Calculated properties

When rock-salt lanthanum monotelluride is calculated with DFT-PBEsol, the lattice parameter a is 6.391 Å, the mass density is 6.781 g/cc, the avg. NN distance r_NN is 3.195 Å, the shortest bond length from La to its first coordination sphere is 3.195 Å and the largest La–ligand distance in the first coordination shell is 3.195 Å. Experiment gives it a = 6.445 Å (X-ray diffraction) and a density of 6.68 g/cm³ (cubic, theoretical density).
When moissanite-6H (silicon carbide) (+3% uniaxial strain along [0001]) is calculated with DFT-PBEsol, the lattice parameter a is 3.071 Å, the lattice parameter c is 15.56 Å, the mass density is 3.144 g/cc, the avg. NN distance r_NN is 1.892 Å, the shortest bond length from C to its first coordination sphere is 1.891 Å and the largest C–ligand distance in the first coordination shell is 1.937 Å. As measured, unstrained SiC (6H, P63mc) has a density of 3.217 g/cm³ (X-ray). As measured, unstrained SiC (wurtzite, 6-layer polytype, P63mc) has a = 3.08 Å (listed c/a implies six-layer (6H) cell).
When CsCl-type RbI (space group Pm-3m) is calculated with DFT-PBEsol, the lattice parameter a is 4.356 Å, the mass density is 4.267 g/cc, the avg. NN distance r_NN is 3.772 Å and the mean interatomic distance between rubidium and its 8 nearest neighbouring atoms is 3.772 Å. Experiment gives RbI (cubic, Fm-3m) a density of 3.55 g/cm³ (298 K).
When a Nb-for-W substitution (NbW) in delta-tungsten mononitride (1 in 18) is calculated with DFT-PBE, the lattice parameter a is 2.874 Å, the lattice parameter c is 2.897 Å, the average distance from the dopant site to its 6 nearest neighbors is 2.220 Å and the relative change in mean atomic volume is 0.270 %.